Formula; Symmetry; Case; Method; Result; experiment
BaSrMgAs2; Cmc21; P = 0.5 GPa; hybrid DFT (HSE06); calculated smallest direct gap 1.723 eV; -
SrZnO2; R-3m; biaxially strained by +2% in the (10-10) plane, cell otherwise fixed; hybrid DFT (HSE06); "calculated smallest direct gap 4.263 eV; hole mass (harmonic mean over directions) 1.424 m_e; energy relative to the unstrained cell 7.891 meV/atom; mean in-plane stress, positive in tension 3.395 GPa"; SrZnO2 (Pnma): band gap 3.95 eV (nanostructure, optical absorption edge)
C6H9N3S2; P21; +3% biaxial strain in the (001) plane; HSE06+D3(BJ); "calculated smallest direct gap 2.938 eV; energy relative to the unstrained cell 0.890 meV/atom; mean in-plane stress, positive in tension 0.320 GPa"; -
PbMg2Se2Te; Immm; +1.5% strain applied along the [001] axis; DFT (LDA); calculated smallest direct gap 1.113 eV; -
K2H6GeO6; R-3; -; hybrid DFT (HSE06); calculated smallest direct gap 6.272 eV; -
Pd2Cl5F3; Cm; -2.4% biaxial strain in the (001) plane; DFT (r2SCAN); calculated smallest direct gap 0.388 eV; -
C2N2; Pbca; P = 1 GPa; RS-DDH; calculated smallest direct gap 8.063 eV; -
HfZrS4; P-3m1; +0.75% (0001) biaxial strain; TASK; calculated smallest direct gap 2.181 eV; -
Mo2Se3Te; P2/m; -; HSE06+D3; calculated smallest direct gap 1.534 eV; Mo2Se3Te (alloy, P63/mmc): optical gap 1.42 eV (1 layer, photoluminescence peak)
Rb2TlBr3; Immm; (010) face, 10.1 Å thick film; AM05; calculated smallest direct gap 3.909 eV; -
CaMgS2O8; R-3; -; evGW0@r2SCAN; calculated smallest direct gap 9.817 eV; -
BeCaO2; I-42d; -; vdW-DF3-opt1; calculated smallest direct gap 4.891 eV; -
KAuS2; P4/mbm; -; M08-SO; calculated smallest direct gap 4.784 eV; -
HfSnO4; P-4m2; P = 9 GPa; hybrid DFT (HSE06); calculated smallest direct gap 3.748 eV; -
AgPbSeF; P4/nmm; -1% (001) biaxial strain; HISS; calculated smallest direct gap 2.727 eV; -
Al2SiSe; I-42d; at 4 GPa; BEEF-vdW; calculated smallest direct gap 1.485 eV; -
Ga3VO7; R3m; +1% (11-20) biaxial strain; hybrid DFT (HSE06); calculated smallest direct gap 4.994 eV; -
InAl5N6; P3m1; -; GW (G₀W₀@PBE); calculated smallest direct gap 2.704 eV; -
AgCdInSe3; Cm; -; HSE12; calculated smallest direct gap 1.050 eV; -
Ge7Si; P-4m2; -1.6% biaxial strain in the (001) plane; GLLB-SC; calculated smallest direct gap 0.736 eV; -
beta-GaS; P63/mmc; P = 4 GPa; DD-PBE0; calculated smallest direct gap 2.638 eV; GaS (P63/mmc) at ambient pressure: smallest direct gap 2.92 eV (modulated reflectance at room temperature)
ZrSeHI; -; ultrathin sheet, 180°-twisted bilayer, Se-on-H stacking; rev-vdW-DF2; calculated smallest direct gap 0.424 eV; -
SrCaSb4O8; Cm; -; SCAN+rVV10; calculated smallest direct gap 3.360 eV; -
KNa4CuO2Se; P4/mmm; -3% strain applied along the [001] axis; DFT (PBEsol); calculated smallest direct gap 1.656 eV; -
LiBaYICl5; P1; -; hybrid DFT (HSE06); calculated smallest direct gap 5.404 eV; -
8H-ZnS; -; +1.2% (11-20) biaxial strain; hybrid DFT (HSE06); "calculated smallest direct gap 3.178 eV; energy relative to the unstrained cell 2.050 meV/atom; mean in-plane stress, positive in tension 1.553 GPa"; unstrained ZnS (8H, P63mc): band gap 3.83 eV
PbBr2; P3m1; -; hybrid DFT (HSE06); calculated smallest direct gap 3.458 eV; PbBr2 (Pnma): band gap 4.23 eV (from exciton spectrum)
SrPtO3; R-3; -; SCAN+rVV10; calculated smallest direct gap 1.855 eV; -
MgCd3S4; P-4m2; -; HSE12; calculated smallest direct gap 2.891 eV; -
Cs4TlCl5; I4; -; hybrid DFT (HSE06); calculated smallest direct gap 5.300 eV; -
Cs2PoI6; Fm-3m; (111) face, 20.3 Å thick film; DFT (r2SCAN); calculated smallest direct gap 1.918 eV; -
Li9BiSb2; Immm; +0.75% (001) biaxial strain; GLLB-SC; calculated smallest direct gap 1.561 eV; -